Calculated properties

Li2CaGeO4 [I-42m], -1% biaxial strain in the (001) plane by PBE -> computed E<sub>g</sub> 4.19 eV
hexagonal diamond Si [P6<sub>3</sub>/mmc, No. 194] by HSE06@PBE -> computed E<sub>g</sub> 0.98 eV; vs measured: optical gap = 1.2 eV (4H, single crystal)
B3 ZnO, at 3 GPa by PBE0@PBE -> computed E<sub>g</sub> 3.23 eV; vs measured: ZnO (zinc blende, F-43m) at ambient pressure: band gap = 3.27 eV
Li<sub>4</sub>Zn<sub>4</sub>PN<sub>3</sub> [P-43m, No. 215] by PBE0 -> computed E<sub>g</sub> 1.66 eV
tetragonal WSi<sub>2</sub> [I4/mmm, No. 139] by r2SCAN -> computed E<sub>g</sub> 0.00 eV; vs measured: WSi2 (hexagonal, P6222): band gap = 0.4 eV (film, from temperature dependence of resistivity, resistivity versus temperature)
CuSc<sub>3</sub>SiS<sub>7</sub> [P6<sub>3</sub>, No. 173] by an optimally tuned hybrid with spin-orbit coupling -> computed E<sub>g</sub> 2.79 eV
CsLuSiS4 [P212121] by DD-RSH-CAM with spin-orbit coupling -> computed E<sub>g</sub> 4.95 eV
wurtzite ZnS [P6<sub>3</sub>mc, No. 186], +2.25% biaxial strain in the (0001) plane by r2SCAN -> computed E<sub>g</sub> 2.64 eV; vs measured: unstrained ZnS (2H, P63mc): band gap = 3.91 eV (2 K, gap at Gamma)
InGaTe2, sheet by PBE0+D3(BJ)-ATM -> computed E<sub>g</sub> 2.77 eV
NiTa2Te2 [P2/m] by PBE -> computed E<sub>g</sub> 0.00 eV
PtCd<sub>4</sub> [Im-3m, No. 229] by PBEsol -> computed E<sub>g</sub> 0.00 eV
Sr<sub>2</sub>ZnO<sub>2</sub>Br<sub>2</sub> [I4/mmm, No. 139] by DD-RSH-CAM with spin-orbit coupling -> computed E<sub>g</sub> 5.07 eV
InAl<sub>2</sub>PAs<sub>2</sub> [P3m1, No. 156], -2.25% uniaxial strain along [1-100], other dimensions held by PBEsol+D3(BJ) -> computed E<sub>g</sub> 0.61 eV
Cs<sub>2</sub>RbSbBr<sub>6</sub> [Fm-3m, No. 225] by HSEsol -> computed E<sub>g</sub> 3.51 eV
K<sub>3</sub>CuMo<sub>2</sub>O<sub>8</sub> [C2/c, No. 15] by HSE06 -> computed E<sub>g</sub> 3.47 eV
B<sub>2</sub>AsBi [P-4m2, No. 115], on the lattice of B2AsSb by HSE06 -> computed E<sub>g</sub> 0.88 eV
NaTl<sub>2</sub>VS<sub>4</sub> [I-42m, No. 121] by r2SCAN -> computed E<sub>g</sub> 1.87 eV
TiNbC<sub>2</sub> [P-3m1, No. 164] by r2SCAN -> computed E<sub>g</sub> 0.00 eV
KTlI2 [Cm] by r2SCAN -> computed E<sub>g</sub> 3.12 eV
GaAl<sub>3</sub>O<sub>6</sub> [R3, No. 146] by HSE06 -> computed E<sub>g</sub> 6.88 eV; vs measured: GaAl3O6 (alloy, R-3c): band gap = 7.88 eV (film, XPS energy-loss onset)
CaMgSn2O6 [R3] by HSE06 -> computed E<sub>g</sub> 3.96 eV
MgZnF4 [P21/c] by r2SCAN -> computed E<sub>g</sub> 5.43 eV
AlBNAs [R3m], at 2 GPa by HSE06 -> computed E<sub>g</sub> 0.95 eV
cadmoselite (CdSe), at 3 GPa by HSE06 -> computed E<sub>g</sub> 1.44 eV; vs measured: CdSe (P63mc) at ambient pressure: band gap = 1.75 eV (298 K)
Al3PAsSb [Cm] by HSE06@PBE -> computed E<sub>g</sub> 1.47 eV
Mg<sub>2</sub>Zn<sub>2</sub>SeTe<sub>3</sub> [Fmm2, No. 42], -0.5% uniaxial strain along [100] by LDA -> computed E<sub>g</sub> 1.42 eV
CoPt3Sn2Se12 [C2/m], no spin by r²SCAN+rVV10 -> computed E<sub>g</sub> 0.00 eV
HfTiN<sub>2</sub> [C2/m, No. 12] by MS2 -> computed E<sub>g</sub> 0.00 eV
AuInO2 [P4mm] by LDA -> computed E<sub>g</sub> 0.00 eV
Sr2SO [P4/mmm] by LDA -> computed E<sub>g</sub> 2.01 eV
BaPt<sub>3</sub>P [P4mm, No. 99] by r2SCAN -> computed E<sub>g</sub> 0.00 eV
Li<sub>2</sub>CrO<sub>3</sub> [Fddd, No. 70] by r2SCAN -> computed E<sub>g</sub> 0.62 eV